Computed values

PBE run on Al2InN3 [I-4m2, #119] finished: E_form = -0.87 eV/atom
r²SCAN run on Ca3Au [Pnma] finished: E_form = -0.50 eV/atom
r²SCAN+U run on CrRb2F5 [P4/mmm, #123] finished: E_form = -3.12 eV/atom
r²SCAN run on IrHfGe [Pnma, #62] finished: E_form = -0.91 eV/atom
r²SCAN run on AgMg8Gd [P21/m, #11] finished: E_form = -0.04 eV/atom
r²SCAN+rVV10 run on CsH [Fd-3m, #227] finished: E_form = 0.13 eV/atom [experiment: CsH (Fm-3m): formation enthalpy -54.2 kJ/mol (at 298 K, from a table of recommended values)]
SevenNet-l3i5 (machine-learned potential) run on SnAg2Pd [Fm-3m, #225] finished: E_form = -0.08 eV/atom
PBEsol run on NbZrC [R3m, #160] finished: E_form = -0.57 eV/atom
PBE run on Cu2SO4 [Fddd, #70] finished: E_form = -0.85 eV/atom [experiment: formation enthalpy -179.6 kcal/mol (298 K)]
r²SCAN+rVV10 run on HgHfF6 [R-3] finished: E_form = -3.12 eV/atom
r²SCAN+rVV10 run on BaAgCu2O4 [Cmmm] finished: E_form = -1.18 eV/atom
r²SCAN run on MoLiRbO4 [Pc, #7] finished: E_form = -2.31 eV/atom
rSCAN run on NiMoWTi [F-43m, #216] finished: E_form = -0.03 eV/atom
r²SCAN run on Rh6PaGeAs3 [P-6m2, #187] finished: E_form = -0.69 eV/atom
HSE06 run on Cu2CaLi2P2 [R-3m, #166] finished: E_form = -0.79 eV/atom
PBEsol run on Cu3Ag2Se4 [P-43m, #215] finished: E_form = 0.03 eV/atom
r²SCAN run on AgMg6Gd [Fm-3m, #225] finished: E_form = 0.04 eV/atom
r²SCAN run on Zn2MnBa2As2O2 [I4/mmm, #139] finished: E_form = -1.55 eV/atom
PBEsol run on Zn9Mo [R-3m, #166] finished: E_form = 0.00 eV/atom
r²SCAN run on AlNi3Er3Si2 [Amm2, #38] finished: E_form = -0.69 eV/atom
PBEsol run on Nb2SiB2 [P4/mbm, #127] finished: E_form = -0.51 eV/atom
r²SCAN+U run on quadruple perovskite Mn4Cu3CaO12 finished: E_form = -1.73 eV/atom
r²SCAN run on PbIrRbH6 [P63mc, #186] finished: E_form = -0.21 eV/atom
r²SCAN+rVV10 run on RaRb2SiS4 [I-42m, #121] finished: E_form = -1.50 eV/atom
SCAN run on Mg4AsCl5 [P-62m, #189] finished: E_form = -1.68 eV/atom
PET-OMat-S (machine-learned potential) run on Mo3Ta2 [R-3m, #166] finished: E_form = -0.16 eV/atom
PBEsol run on InPd4LiSi [P4/mmm, #123] finished: E_form = -0.64 eV/atom
r²SCAN+rVV10 run on GaGeSe [R-3m, #166] finished: E_form = -0.44 eV/atom
r²SCAN run on RhBaSi [P213, #198] finished: E_form = -0.74 eV/atom
r²SCAN+rVV10 run on CsBi2BS5 [C2/m], no spin finished: E_form = -0.65 eV/atom
r²SCAN run on Co3Se2 [C2, #5] finished: E_form = 0.02 eV/atom
r²SCAN+rVV10 run on HgB2S4 [P21/c, #14] finished: E_form = -0.40 eV/atom